Ba2SeO (P4/mmm, no. 123); PBEsol; GH 28.02 GPa; Hill-averaged Young's modulus 70.59 GPa; largest normal-mode wavenumber at the simulation cell's Brillouin-zone center 178.8 1/cm; Poisson's ratio (Voigt–Reuss–Hill average) 0.260; speed of sound (longitudinal, polycrystalline) 4.056 km s⁻¹; shear sound speed (polycrystalline) 2.311 km s⁻¹
LuBi2O4I (P4/mmm); PBEsol; GH 43.52 GPa; Hill-averaged Young's modulus 109.7 GPa; elastic constant C11 168.7 GPa; elastic constant C12 87.73 GPa; elastic constant C13 36.66 GPa
TiAgCuAl (P4mm, no. 99); EAM (force field); GH 31.62 GPa; Hill-averaged Young's modulus 85.95 GPa; elastic constant C11 167.3 GPa; elastic constant C12 66.83 GPa; elastic constant C13 90.59 GPa; elastic constant C33 104.2 GPa
PbSi2Ge3 (Pmn21, no. 31); PET-OMAD-S (machine-learned potential); GH 31.11 GPa; Hill-averaged Young's modulus 79.49 GPa; largest normal-mode wavenumber at the simulation cell's Brillouin-zone center 440.3 1/cm; Poisson's ratio (Voigt–Reuss–Hill average) 0.278; speed of sound (longitudinal, polycrystalline) 4.286 km s⁻¹; shear sound speed (polycrystalline) 2.378 km s⁻¹
MgCdSe2 (R3m, no. 160); PBEsol; GH 15.11 GPa; Hill-averaged Young's modulus 41.17 GPa; elastic constant C11 75.74 GPa; elastic constant C12 40.34 GPa; elastic constant C13 34.81 GPa
K2PtBr4 (P4/mmm, no. 123); PET-OMAD-S (machine-learned potential); GH 6.79 GPa; Hill-averaged Young's modulus 17.07 GPa; elastic constant C11 27.09 GPa; elastic constant C12 4.58 GPa; elastic constant C13 6.15 GPa; elastic constant C33 18.60 GPa
omeiite (OsAs2); PBE; GH 119.2 GPa; Hill-averaged Young's modulus 288.1 GPa; Poisson's ratio (Voigt–Reuss–Hill average) 0.209; speed of sound (longitudinal, polycrystalline) 5.472 km s⁻¹; shear sound speed (polycrystalline) 3.321 km s⁻¹
rock-salt KCl (Fm-3m); PBEsol; GH 10.00 GPa; Hill-averaged Young's modulus 25.45 GPa; elastic constant C11 43.66 GPa; elastic constant C12 6.14 GPa; elastic constant C44 6.38 GPa; Poisson's ratio (Voigt–Reuss–Hill average) 0.273; vs measured: shear modulus = 9.5 GPa (rock salt, 295 K, Hill average from single-crystal elastic constants, ultrasonic pulse), Young's modulus = 25 GPa (cubic, 293 K, polycrystalline average calculated from single-crystal elastic data), C11 = 40.5 GPa (298 K, isothermal), C12 = 6.6 GPa (300 K), C44 = 6.3 GPa (cubic, single crystal), Poisson's ratio = 0.278 (NaCl structure, polycrystal, 298 K, Voigt-Reuss-Hill average of single-crystal constants, from single-crystal elastic constants)
Zr2VCN2 (I4mm, no. 107); PET-OMAD-S (machine-learned potential); GH 140.3 GPa; Hill-averaged Young's modulus 351.9 GPa; elastic constant C11 426.8 GPa; elastic constant C12 185.4 GPa; elastic constant C13 101.7 GPa; elastic constant C33 513.5 GPa
cooperite (PtS), uniaxially strained by +1% along [001]; PBEsol; GH 34.68 GPa; Hill-averaged Young's modulus 96.51 GPa; elastic constant C11 208.6 GPa; elastic constant C12 65.80 GPa; elastic constant C13 138.2 GPa
AlB3N4 (P-43m); PET-OMAD-S (machine-learned potential); GH 228.2 GPa; Hill-averaged Young's modulus 547.3 GPa; largest normal-mode wavenumber at the simulation cell's Brillouin-zone center 1035 1/cm; enthalpy of mixing ΔH_mix from the F-43m end members BN and AlN 299.6 meV atom⁻¹; Poisson's ratio (Voigt–Reuss–Hill average) 0.200; empirical-model Hv 34.45 GPa
InAl3P4 (P-4m2, no. 115); PET-OMAD-S (machine-learned potential); GH 37.48 GPa; Hill-averaged Young's modulus 96.88 GPa; elastic constant C11 136.8 GPa; elastic constant C12 36.44 GPa; elastic constant C13 60.79 GPa; elastic constant C33 110.6 GPa
NaCl-type KBr; PBE; GH 7.53 GPa; Hill-averaged Young's modulus 19.05 GPa; elastic constant C11 30.46 GPa; elastic constant C12 5.04 GPa; elastic constant C44 5.23 GPa; vs measured: shear modulus = 7.9 GPa, Young's modulus = 26.9 GPa (cubic, single crystal), C11 = 34.6 GPa (rock-salt, single crystal, 293 K), C12 = 5.8 GPa (adiabatic), C44 = 5.08 GPa (B1, single crystal, 298 K, adiabatic)
BeMgZnTe3 (P3m1, no. 156); PET-OMAD-S (machine-learned potential); GH 19.86 GPa; Hill-averaged Young's modulus 52.00 GPa; elastic constant C11 75.00 GPa; elastic constant C12 30.22 GPa; elastic constant C13 27.17 GPa; elastic constant C33 90.39 GPa
B1 AgBr; PBEsol; GH 10.63 GPa; Hill-averaged Young's modulus 29.88 GPa; elastic constant C11 79.28 GPa; elastic constant C12 39.54 GPa; elastic constant C44 6.80 GPa; largest normal-mode wavenumber at the simulation cell's Brillouin-zone center 135.3 1/cm; vs measured: shear modulus = 8.8 GPa, Young's modulus = 24.7 GPa, C11 = 56.3 GPa (rock-salt, single crystal, 300 K), C12 = 32.8 GPa (rock salt, single crystal), C44 = 7.2 GPa (bromyrite, single crystal, 299 K)
Ag6BiSbSe6 (R3, no. 146); PET-OMAD-S+D3(BJ) (machine-learned potential); GH 9.97 GPa; Hill-averaged Young's modulus 27.23 GPa; largest normal-mode wavenumber at the simulation cell's Brillouin-zone center 218.1 1/cm
Sc3PbS4 (Pm-3m, no. 221); PET-OMAD-S (machine-learned potential); GH 37.87 GPa; Hill-averaged Young's modulus 99.47 GPa; largest normal-mode wavenumber at the simulation cell's Brillouin-zone center 290.0 1/cm; Poisson's ratio (Voigt–Reuss–Hill average) 0.313; speed of sound (longitudinal, polycrystalline) 5.256 km s⁻¹; shear sound speed (polycrystalline) 2.741 km s⁻¹
fluorite-type PtGa2 (Fm-3m, no. 225); MACE-MPA-0 (machine-learned potential); GH 16.64 GPa; Hill-averaged Young's modulus 47.01 GPa; elastic constant C11 104.2 GPa; elastic constant C12 82.26 GPa; elastic constant C44 22.02 GPa; Poisson's ratio (Voigt–Reuss–Hill average) 0.412
CsCl-type IrGa (Pm-3m); PBE; GH 41.03 GPa; Hill-averaged Young's modulus 115.8 GPa; elastic constant C11 248.3 GPa; elastic constant C12 202.9 GPa; elastic constant C44 60.96 GPa; Poisson's ratio (Voigt–Reuss–Hill average) 0.411
BaMg2Sb2 (P-3m1, no. 164); PBEsol; GH 25.80 GPa; Hill-averaged Young's modulus 63.58 GPa; elastic constant C11 75.07 GPa; elastic constant C12 23.36 GPa; elastic constant C13 22.93 GPa
B3N2P (I-4m2); PET-OMAD-S (machine-learned potential); GH 233.6 GPa; Hill-averaged Young's modulus 539.3 GPa; elastic constant C11 517.4 GPa; elastic constant C12 74.04 GPa; elastic constant C13 147.9 GPa; elastic constant C33 583.2 GPa
CuAu-ordered Ga2PAs; PET-OMAD-S (machine-learned potential); GH 40.54 GPa; Hill-averaged Young's modulus 102.3 GPa; elastic constant C11 134.0 GPa; elastic constant C12 27.92 GPa; elastic constant C13 53.08 GPa; elastic constant C33 106.5 GPa
GaBP2 (P3m1); PBEsol; GH 81.76 GPa; Hill-averaged Young's modulus 197.1 GPa; elastic constant C11 218.0 GPa; elastic constant C12 51.93 GPa; elastic constant C13 40.64 GPa
Ba3MgS4 (Pm-3m, no. 221); PET-OMAD-S (machine-learned potential); GH 26.83 GPa; Hill-averaged Young's modulus 67.96 GPa; largest normal-mode wavenumber at the simulation cell's Brillouin-zone center 213.8 1/cm; Poisson's ratio (Voigt–Reuss–Hill average) 0.266; speed of sound (longitudinal, polycrystalline) 4.588 km s⁻¹; shear sound speed (polycrystalline) 2.589 km s⁻¹
Hg2SSe (P3m1, no. 156); PET-OMat-S (machine-learned potential); GH 14.71 GPa; Hill-averaged Young's modulus 39.77 GPa; elastic constant C11 64.26 GPa; elastic constant C12 37.24 GPa; elastic constant C13 30.48 GPa; elastic constant C33 77.15 GPa
tetragonal PbTiO3; PBEsol; GH 46.76 GPa; elastic constant C11 249.9 GPa; elastic constant C12 104.2 GPa; elastic constant C13 75.06 GPa; elastic constant C33 51.55 GPa; elastic constant C44 56.54 GPa; vs measured: C11 = 235 GPa (perovskite, 300 K, Brillouin scattering), C12 = 101 GPa (Brillouin scattering), C13 = 70 GPa (tetragonal), C33 = 66 GPa (tetragonal), C44 = 65 GPa (single crystal, Brillouin scattering)
NaCl-type AgCl, pressure: 2 GPa; PET-OMAD-S (machine-learned potential); GH 8.25 GPa; Hill-averaged Young's modulus 23.74 GPa; elastic constant C11 94.84 GPa; elastic constant C12 49.21 GPa; elastic constant C44 3.49 GPa; Poisson's ratio (Voigt–Reuss–Hill average) 0.439; vs measured: AgCl (Fm-3m) at ambient pressure: shear modulus = 7.1 GPa, Young's modulus = 20 GPa, C11 = 60 GPa (single crystal, 298 K), C44 = 6.25 GPa (single crystal, 293 K, ultrasonic); AgCl (face centered cubic, Fm-3m) at ambient pressure: Poisson's ratio = 0.4; AgCl (rock-salt, Fm-3m) at ambient pressure: C12 = 36.4 GPa (single crystal, 300 K)
wurtzite BP (P63mc, no. 186), pressure: 4 GPa; PBEsol; GH 168.5 GPa; Hill-averaged Young's modulus 387.8 GPa; elastic constant C11 436.0 GPa; elastic constant C12 74.97 GPa; elastic constant C13 37.36 GPa; vs measured: BP (F-43m) at ambient pressure: shear modulus = 136 GPa, Young's modulus = 324 GPa
ZnTe (F-43m), at 1.5 GPa; PBEsol; GH 24.62 GPa; Hill-averaged Young's modulus 64.68 GPa; elastic constant C11 78.57 GPa; elastic constant C12 47.29 GPa; elastic constant C44 33.38 GPa; vs measured: ZnTe (F-43m) at ambient pressure: shear modulus = 23.5 GPa, Young's modulus = 61.1 GPa, C11 = 71.3 GPa (300 K), C12 = 42.3 GPa; ZnTe (cubic, F-43m) at ambient pressure: C44 = 31.1 GPa (single crystal, 298 K)
CdCSe3 (R-3c, no. 167); PBEsol; GH 14.47 GPa; Hill-averaged Young's modulus 39.29 GPa; elastic constant C11 83.97 GPa; elastic constant C12 45.49 GPa; elastic constant C13 34.92 GPa
CdZnSeTe (P3m1, no. 156); PBEsol; GH 17.34 GPa; Hill-averaged Young's modulus 46.44 GPa; elastic constant C11 68.07 GPa; elastic constant C12 36.54 GPa; elastic constant C13 32.92 GPa; elastic constant C33 94.55 GPa
CaNi2Si2 (I4/mmm, no. 139); PET-OMAD-S (machine-learned potential); GH 51.58 GPa; Hill-averaged Young's modulus 133.5 GPa; elastic constant C11 187.9 GPa; elastic constant C12 41.46 GPa; elastic constant C13 86.93 GPa; elastic constant C33 169.1 GPa